First-principles data

r2SCAN+U predicts that orthorhombic Co2TeO6 in P21212, #18 (spin polarization neglected) has a formation energy from the elements of -1.10 eV atom⁻¹. PET-OMAD-S (machine-learned potential) gives rhombohedral CoAl in R-3m, #166 an aggregate compressional wave velocity V_P of 7.237 km/s, a polycrystalline transverse sound velocity of 4.244 km/s and a Debye temperature from elastic constants of 625.3 K. In the lab, CoAl (Pm-3m) shows a Debye temperature of 630 K (calorimetric, adiabatic low-temperature calorimetry). r²SCAN predicts that NiAs-type CuSn has a magnetic moment of 0.00 μB/atom. r²SCAN gives rhombohedral Pb2LuTaO6 in R3, #146 a calculated density of 10.03 g cm⁻³, a formation energy with respect to competing phases of 19 meV per atom and a cohesive energy of the solid of 6.09 eV atom⁻¹. PBE predicts that tetragonal ordered Cd0.5Zn0.5S in P-4m2, #115 (-1.5% equibiaxial strain in (001)) has a strain energy per atom of 2.371 meV per atom and an average in-plane stress (tensile positive) of -1.012 GPa. PBE predicts that orthorhombic Cr2N in Pnnm, #58 (spin polarization neglected) has a volume of 9.6 A^3/atom. Measurements on Cr2N (P-31m) find a volume of 9.97 Å³/atom (diffraction). r2SCAN+D4 predicts that Y2CdS4 thiospinel has a formation energy from the elements of -1.97 eV atom⁻¹. r2SCAN+rVV10 gives NdInSb2 in Cmcm a negative of the reaction energy for N2 uptake of 0.90 eV per molecule. r²SCAN predicts that cubic ReO3 has a frequency of the lowest Γ-point optical mode (negative values denote imaginary frequencies) of 358.9 cm-1, a λ_ep of 0.216 and an electronic mean free path at T = 300 K of 24.35 nm. rSCAN predicts that CaIn2Si2 in P4mm has a computed VBM–CBM gap of 0.00 eV. r2SCAN+rVV10 predicts that elpasolite Cs2AgBiCl6 has a largest principal effective mass of holes of 0.46 m_e, a separation ΔE between the top valence band and the next lower band at the hole band edge of 0.75 eV, a minimum energy separation to the next conduction band for states near the CBM of 1.74 eV, a minimum splitting between the top two valence bands near the VBM of 0.65 eV, a m*_max (electrons and holes, all directions) of 0.46 m_e and a max(m*_DOS,e, m*_DOS,h) of 1.18 m_e. PBEsol+DMFT at 600 K with a fixed double counting gives hexagonal HfCo3Be2 in P6/mmm, #191 a relative DMFT spectral weight of the magnetic ions at the poorer gap edge (taken as 0 for no gap or a gap set by a wide band) of 0.0 %. r²SCAN predicts that tetragonal KAg5Nb2O8 in P-4, #81 has a calculated density of 5.46 g cm⁻³, a formation energy with respect to competing phases of 133 meV per atom and a cohesive energy of the solid of 4.62 eV atom⁻¹. HSE06 predicts that orthorhombic Rb3AgSn4 in Pmmn, #59 has a computed direct gap E_g^dir of 1.16 eV. r2SCAN+rVV10 gives TlCuSb2Te4 in Cmc21 a formation energy with respect to competing phases of 37 meV per atom. PBEsol predicts that fcc Ir in Fm-3m, #225 ((001)-plane biaxial strain: +3%, cell clamped out of plane) has an electronic density of states near the Fermi level (within about 0.2 eV) of 0.994 states/eV per atom, a mean magnitude of the group velocity on the Fermi surface of 7.397 10⁵ m/s, a directionally averaged bare plasma frequency of 10.15 eV, an in-plane Drude plasma frequency of 10.21 eV, a Drude ħω_p (c-axis component) of 10.03 eV and a direction-averaged ρλ of 3.802 10⁻¹⁶ Ω m². In the lab, Ir (Fm-3m) shows a product of resistivity and mean free path of 3.8 10⁻¹⁶ Ω m² (film, 295 K, by Fuchs' model, Fuchs-Sondheimer fit of resistivity against thickness).